Simulation summary

DFT-PBEsol predicts that AlVO4 (P-421m) (at 12 GPa) has a calculated band gap of 0.87 eV.
DFT-r2SCAN gives TbAl4 (Imma, no. 74) a formation energy of -0.38 eV per atom.
DFT-PBEsol predicts that SrCd2As2 (C2/m) has a volume of 25.1 Å³ per atom.
DFT-PBE gives Y3Sc3ReTe2 (P-62m) a lowest plasma frequency of any direction of 1.71 eV, a highest plasma frequency of any direction of 1.92 eV, a root-mean-square Fermi velocity of 1.93 10⁵ m/s, a resistivity times mean free path of 34.0 10⁻¹⁶ Ω m², a resistivity times mean free path, along the best axis of 27.6 10⁻¹⁶ Ω m² and a resistivity times mean free path, along the worst axis of 38.4 10⁻¹⁶ Ω m².
DFT-PBE gives cubic antiperovskite Mn3AgN a volume of 12.4 Å³ per atom. In the lab, it shows a volume of 12.99 Å³/atom (diffraction).
DFT-PBE gives K4LiAlS4 (I222, no. 23) a density of 1.98 g/cm³, an energy above competing phases of -19 meV/atom and a cohesive energy of 3.37 eV/atom.
DFT-PBEsol predicts that Si2GeSn (Pmm2, no. 25) ((001)-plane biaxial strain: +2.25%) has a lowest optical phonon at the zone centre (negative if imaginary) of 74.74 cm⁻¹.
DFT-r2SCAN gives HfPt2Sn (Fm-3m) (on the lattice of HfNi2Sn) a mean distance to the nearest neighbour of 2.694 Å and a mean distance from the Pt site to its 8 nearest neighbours of 2.694 Å.
DFT-r2SCAN gives AgBS3 (Cc, no. 9) a density of 3.88 g/cm³, an energy above competing phases of 8 meV/atom and a cohesive energy of 3.89 eV/atom.
DFT-r2SCAN predicts that trüstedtite (Ni3Se4) has a magnetic moment of 0.06 μB per atom.
r²SCAN+U+rVV10 predicts that rhombohedral BiFeO3 (R3c, no. 161) has a volume of 12.3 Å³ per atom. Experimentally, it has a volume of 12.36 Å³/atom (296 K, diffraction).
DFT-HSE06 gives Na2CaSbH (P4/mmm, no. 123) a calculated least direct gap of 2.13 eV, a density of 3.19 g/cm³ and an energy above competing phases of 23 meV/atom.
PET-OMAD-S (machine-learned potential) gives ZrTiN2 (R-3m, no. 166) a bulk modulus of 242 GPa.
DFT-r2SCAN predicts that hexagonal CsCdBr3 has a magnetic moment of 0.00 μB per atom.
DFT-PBE predicts that MgAlB4 (P6/mmm, no. 191) has a volume of 9.0 Å³ per atom.
DFT-PBE predicts that W substituting for Nb in HfNbN2 (P-6m2) (25% W) has a lattice constant a of 3.028 Å, a lattice constant c of 5.588 Å, a mean distance from the doped site to its 6 nearest neighbours of 2.183 Å and a change in volume per atom of -0.756 %.
DFT-r2SCAN predicts that MgZn3Ti2O8 (C2/c, no. 15) has a magnetic moment of 0.00 μB per atom.
PBE0 predicts that CrSiTe3 (R-3, no. 148) has a calculated widest gap near the Fermi level of 1.483 eV, a calculated gap between filled and empty levels of 1.483 eV and a largest spin moment on one atom of 3.421 μB. When it is measured, the band gap is 0.4 eV (layered rhombohedral R-3, single crystal, 300 K, UV-visible absorption) and the ordered moment is 2.86 μB (layered rhombohedral, single crystal, for Cr, 2 K, dc magnetization).
PET-OMat-S (machine-learned potential) predicts that Cs2SnBr2Cl4 (I4/mmm, no. 139) has a formation energy of -1.62 eV per atom.
DFT-PBEsol gives TaNbN2 (P-6m2) a lowest optical phonon at the zone centre (negative if imaginary) of 183.4 cm⁻¹.
DFT-r2SCAN gives Eu2Sc2O5 (Ima2) a formation energy of -3.45 eV per atom.
DFT-PBE gives Cs2Pt3Pb5 (R-3m, no. 166) a density of 7.60 g/cm³, an energy above competing phases of 74 meV/atom, a cohesive energy of 3.44 eV/atom and a states at Fermi level of 1.17 per eV per atom.
DFT-PBEsol gives C replacing N in wurtzite InN (-1.5% equibiaxial strain parallel to (0001), C doping level 25%) a calculated gap between filled and empty levels of 0.000 eV.
DFT-r2SCAN predicts that V2FePt3 (P4/nmm, no. 129) has a magnetic moment of 0.00 μB per atom.